Computed values

Measurements on unstrained GaTe (layered, C2/m) find a band gap of 1.66 eV (300 K). We ran optB88-vdW on rock salt GaTe ((001)-plane biaxial strain: +0.75%) and found that its calculated band gap is 0.00 eV.

We ran HSE06 on a random substitutional alloy of Cu2GeSe0.733S2.267 in #44 and found that its calculated band gap is 0.50 eV.

Experimentally, unstrained AuSn (B8_1, P63/mmc) has a band gap of 0 eV (a metal, no gap). We ran r2SCAN on delta-AuSn in #194 (+1% [1-100] uniaxial strain) and found that its calculated band gap is 0.00 eV.

We ran HSE06 on TlMoCl5 in P-1 and found that its calculated band gap is 1.15 eV.

When AgAlSeSO8 in #12 (C2/m chemical order, 100% hetero-pairs) is calculated with HSE06, the calculated band gap is 4.42 eV.

When LaZrMn4 in Pmma (2 + 2 superlattice) is calculated with PBEsol, the calculated band gap is 0.00 eV.

We ran r²SCAN+rVV10 on Pr2OCl3 in C2/m (remark: 4f levels left out) and found that its calculated band gap is 1.38 eV.

When Hf5CoSn3 in #193 is calculated with r2SCAN, the calculated band gap is 0.00 eV.

Measurements on HoNiSb (F-43m) find a band gap of 0.15 eV (thermal activation gap). We ran CAM-B3LYP on half-Heusler HoNiSb (r2SCAN-optimized structure) (remark: 4f levels left out) and found that its calculated band gap is 2.51 eV.

We ran HSE06 on CuSnSb in #216 and found that its calculated band gap is 0.00 eV.

When BaRaTe6 in #81 is calculated with PBEsol, the calculated band gap is 0.74 eV.

We ran HSE06 on W2Si3As3Se4 in #174 and found that its calculated band gap is 1.26 eV.

When Ba2Te3 in P-1 is calculated with HSE06, the calculated band gap is 1.45 eV.

When LiCa2NpN4 in #139 is calculated with HSE06, the calculated band gap is 1.21 eV.

We ran r2SCAN on WFe2Zn in #225 and found that its calculated band gap is 0.00 eV.

We ran r2SCAN on Y2ScAuC in #123 and found that its calculated band gap is 0.00 eV.

When K4Cd2PbSn in #38 is calculated with HSE06, the calculated band gap is 0.25 eV.

When ZrNi15Ge4 in #123 is calculated with r2SCAN, the calculated band gap is 0.00 eV.

We ran r2SCAN on Ti2Co3Sn2 in R3m and found that its calculated band gap is 0.00 eV.

When Fe2Rh4Pt3 in #2 is calculated with HSE06, the calculated band gap is 0.00 eV.

We ran G₀W₀@PBE on Na2CdGe2Se6 in #9 (r2SCAN+rVV10 optimized structure) and found that its calculated band gap is 2.70 eV.

We ran HSE06 on InAlBP3 in #31 and found that its calculated band gap is 1.15 eV.

We ran HSE06 on LaNiAgP2 in #129 and found that its calculated band gap is 0.00 eV.

When ordered Mg0.2Hg0.8Te in #160 is calculated with r²SCAN+rVV10 (remark: without spin-orbit coupling), the calculated band gap is 0.00 eV.

When Y2Rh5P2 in #123 is calculated with PBEsol+DMFT, the calculated band gap is 0.00 eV.

When RbH3P2O6 in #2 is calculated with r²SCAN+rVV10, the calculated band gap is 6.43 eV.

Experimentally, unstrained Al2O3 (θ, C2/m) has a band gap of 7.4 eV. We ran HSE06 on θ-Al2O3 (+0.8% [100] uniaxial strain) and found that its calculated band gap is 6.56 eV.

We ran r²SCANh on scheelite-type NaIO4 in #88 and found that its calculated band gap is 3.71 eV.

When Cu7Si2 in #164 is calculated with r2SCAN, the calculated band gap is 0.00 eV.

Measurements on Ba3Lu4O9 (R3) find a band gap of 5.64 eV (powder, diffuse reflectance). When Ba3Lu4O9 in #146 is calculated with r2SCAN, the calculated band gap is 3.95 eV.

When CdIn2SiAsP3 in #8 is calculated with PBEsol, the calculated band gap is 0.96 eV.

When Cu2HgSiSe2S2 in #5 is calculated with HSE06, the calculated band gap is 1.20 eV.